Within r2SCAN, Cu8Si (I4/mmm) is found to have a distance to the convex hull of 16 meV per atom, a crystal binding energy relative to isolated atoms of 4.01 eV/atom, a DOS(EF) of 0.28 per eV per atom, a bare linear specific-heat coefficient γb of 6.03 mJ/(mol K²) and a ρ_calc of 8.60 g/cm^3.
hexagonal Zr5AuSb3 (P63/mcm) was studied in r2SCAN, where its distance to the convex hull equals 0.0 meV per atom, its crystal binding energy relative to isolated atoms equals 5.22 eV/atom, its DOS(EF) equals 0.40 per eV per atom, its bare linear specific-heat coefficient γb equals 8.46 mJ/(mol K²), its ρ_calc equals 8.72 g/cm^3 and its energy of formation including the spin-orbit interaction equals -0.837 eV/atom.
Sr2Ca2Zn (I4/mmm) was studied in r2SCAN, where its distance to the convex hull equals 39 meV per atom, its crystal binding energy relative to isolated atoms equals 1.91 eV/atom, its DOS(EF) equals 1.04 per eV per atom, its bare linear specific-heat coefficient γb equals 12.30 mJ/(mol K²) and its ρ_calc equals 2.67 g/cm^3.
Within r2SCAN+rVV10, cubic La4O (Pm-3m) is found to have a distance to the convex hull of 18 meV per atom, a crystal binding energy relative to isolated atoms of 5.19 eV/atom, a DOS(EF) of 1.07 per eV per atom, a bare linear specific-heat coefficient γb of 12.65 mJ/(mol K²) and a ρ_calc of 6.88 g/cm^3.
Within r2SCAN, monoclinic Au3InGaSb (P21/m) is found to have a distance to the convex hull of 57 meV per atom, a crystal binding energy relative to isolated atoms of 3.14 eV/atom, a DOS(EF) of 0.37 per eV per atom, a bare linear specific-heat coefficient γb of 5.16 mJ/(mol K²), a ρ_calc of 12.05 g/cm^3 and an energy of formation including the spin-orbit interaction of -0.135 eV/atom.
tetragonal MgIr2Si2 (I4/mmm) was studied in r2SCAN, where its distance to the convex hull equals 48 meV per atom, its crystal binding energy relative to isolated atoms equals 5.76 eV/atom, its DOS(EF) equals 0.26 per eV per atom, its bare linear specific-heat coefficient γb equals 3.05 mJ/(mol K²), its ρ_calc equals 9.81 g/cm^3 and its energy of formation including the spin-orbit interaction equals -0.676 eV/atom.
PdAgZn6 (P-6m2) was studied in r2SCAN, where its distance to the convex hull equals 31 meV per atom, its crystal binding energy relative to isolated atoms equals 2.16 eV/atom, its DOS(EF) equals 0.26 per eV per atom, its bare linear specific-heat coefficient γb equals 4.96 mJ/(mol K²) and its ρ_calc equals 8.80 g/cm^3.
orthorhombic LaYCo3 (Cmcm) was studied in r2SCAN, where its distance to the convex hull equals 88 meV per atom, its crystal binding energy relative to isolated atoms equals 4.48 eV/atom, its DOS(EF) equals 0.38 per eV per atom, its bare linear specific-heat coefficient γb equals 4.45 mJ/(mol K²) and its ρ_calc equals 6.69 g/cm^3.
tetragonal CrRh6Ir (P4/mmm) was studied in r2SCAN, where its distance to the convex hull equals 24 meV per atom, its crystal binding energy relative to isolated atoms equals 5.48 eV/atom, its DOS(EF) equals 0.95 per eV per atom, its bare linear specific-heat coefficient γb equals 18.00 mJ/(mol K²), its ρ_calc equals 13.03 g/cm^3 and its energy of formation including the spin-orbit interaction equals -0.075 eV/atom.
rhombohedral LaAgAl4Ge2 (R-3m) was studied in r2SCAN, where its distance to the convex hull equals 0.0 meV per atom, its crystal binding energy relative to isolated atoms equals 3.97 eV/atom, its DOS(EF) equals 0.20 per eV per atom, its bare linear specific-heat coefficient γb equals 3.84 mJ/(mol K²) and its ρ_calc equals 4.96 g/cm^3.
Within r2SCAN, tetragonal Y2Ni3RuP4 (P-4m2) is found to have a distance to the convex hull of 64 meV per atom, a crystal binding energy relative to isolated atoms of 5.25 eV/atom, a DOS(EF) of 0.22 per eV per atom, a bare linear specific-heat coefficient γb of 5.1 mJ/(mol K²) and a ρ_calc of 6.61 g/cm^3.
Within r2SCAN, orthorhombic Sr2Ag3Ge (Pmm2) is found to have a distance to the convex hull of 51 meV per atom, a crystal binding energy relative to isolated atoms of 3.03 eV/atom, a DOS(EF) of 0.38 per eV per atom, a bare linear specific-heat coefficient γb of 5.34 mJ/(mol K²) and a ρ_calc of 6.10 g/cm^3.
monoclinic Ba6Pt2AsI3 (C2/m) was studied in r2SCAN+rVV10, where its distance to the convex hull equals 36 meV per atom, its crystal binding energy relative to isolated atoms equals 4.17 eV/atom, its DOS(EF) equals 0.67 per eV per atom, its bare linear specific-heat coefficient γb equals 19.0 mJ/(mol K²), its ρ_calc equals 5.90 g/cm^3 and its energy of formation including the spin-orbit interaction equals -1.394 eV/atom.
Sm2Co17H3 (R-3m) was studied in r2SCAN, where its distance to the convex hull equals 92 meV per atom, its DOS(EF) equals 0.74 per eV per atom, its bare linear specific-heat coefficient γb equals 38.7 mJ/(mol K²), its ρ_calc equals 8.85 g/cm^3 and its net non-4f magnetic moment equals 27.37 μB per formula unit.
Within r2SCAN+U, tetragonal MnIrO4 (I41md) is found to have a distance to the convex hull of 16 meV per atom, a DOS(EF) of 0.31 per eV per atom, a bare linear specific-heat coefficient γb of 4.32 mJ/(mol K²), a ρ_calc of 8.49 g/cm^3 and an energy of formation including the spin-orbit interaction of -1.442 eV/atom.
Within r2SCAN, rhombohedral Li8LuO6 (R-3) is found to have a distance to the convex hull of 59 meV per atom, a crystal binding energy relative to isolated atoms of 4.45 eV/atom, a DOS(EF) of 0.44 per eV per atom, a bare linear specific-heat coefficient γb of 15.8 mJ/(mol K²) and a ρ_calc of 3.97 g/cm^3.
Within r2SCAN, monoclinic WNiPt3 (C2/c) is found to have a distance to the convex hull of 30 meV per atom, a crystal binding energy relative to isolated atoms of 6.17 eV/atom, a DOS(EF) of 0.78 per eV per atom, a bare linear specific-heat coefficient γb of 9.15 mJ/(mol K²), a ρ_calc of 19.12 g/cm^3 and an energy of formation including the spin-orbit interaction of -0.220 eV/atom.
TiFeIr4Zn2 (P4/mmm) was studied in r2SCAN, where its distance to the convex hull equals 0.0 meV per atom, its crystal binding energy relative to isolated atoms equals 5.62 eV/atom, its DOS(EF) equals 0.18 per eV per atom, its bare linear specific-heat coefficient γb equals 3.28 mJ/(mol K²), its ρ_calc equals 15.15 g/cm^3 and its energy of formation including the spin-orbit interaction equals -0.506 eV/atom.
tetragonal CoPd12Zn3 (P4/mmm) was studied in r2SCAN, where its distance to the convex hull equals 43 meV per atom, its crystal binding energy relative to isolated atoms equals 3.88 eV/atom, its DOS(EF) equals 0.98 per eV per atom, its bare linear specific-heat coefficient γb equals 37.1 mJ/(mol K²) and its ρ_calc equals 11.01 g/cm^3.
Within r2SCAN, orthorhombic Ta3RuPt2 (Pmma) is found to have a distance to the convex hull of 70 meV per atom, a crystal binding energy relative to isolated atoms of 7.45 eV/atom, a DOS(EF) of 0.85 per eV per atom, a bare linear specific-heat coefficient γb of 12.06 mJ/(mol K²), a ρ_calc of 17.85 g/cm^3 and an energy of formation including the spin-orbit interaction of -0.536 eV/atom.
Within r2SCAN, NiAs-type CrSb is found to have a distance to the convex hull of 0.0 meV per atom, a crystal binding energy relative to isolated atoms of 3.16 eV/atom, a DOS(EF) of 0.40 per eV per atom, a bare linear specific-heat coefficient γb of 1.90 mJ/(mol K²), a ρ_calc of 6.92 g/cm^3 and an energy of formation including the spin-orbit interaction of -0.146 eV/atom. In experiments on it, the Sommerfeld coefficient is 4 mJ/(mol K²) (from 0.45 to 20 K, from the heat capacity, on a single crystal), the density is 7.11 g/cm³ and the formation enthalpy is -5.999 kJ/mol (powder, 298 K, high-temperature direct synthesis calorimetry).
monoclinic ordered PuI0.5Cl1.5 (C2/m) was studied in r2SCAN+rVV10, where its distance to the convex hull equals 99 meV per atom, its crystal binding energy relative to isolated atoms equals 4.14 eV/atom, its DOS(EF) equals 0.21 per eV per atom, its bare linear specific-heat coefficient γb equals 1.53 mJ/(mol K²), its ρ_calc equals 5.94 g/cm^3 and its energy of formation including the spin-orbit interaction equals -1.906 eV/atom.
Within r2SCAN, tetragonal YTa2Ga2 (I4/mmm) is found to have a distance to the convex hull of 106 meV per atom, a crystal binding energy relative to isolated atoms of 5.53 eV/atom, a DOS(EF) of 0.66 per eV per atom, a bare linear specific-heat coefficient γb of 7.70 mJ/(mol K²), a ρ_calc of 10 g/cm^3 and an energy of formation including the spin-orbit interaction of -0.382 eV/atom.
Within r2SCAN+rVV10, monoclinic VP5O15 (P21/m) is found to have a distance to the convex hull of 106 meV per atom, a crystal binding energy relative to isolated atoms of 5.28 eV/atom, a DOS(EF) of 0.29 per eV per atom, a bare linear specific-heat coefficient γb of 14.3 mJ/(mol K²) and a ρ_calc of 2.59 g/cm^3.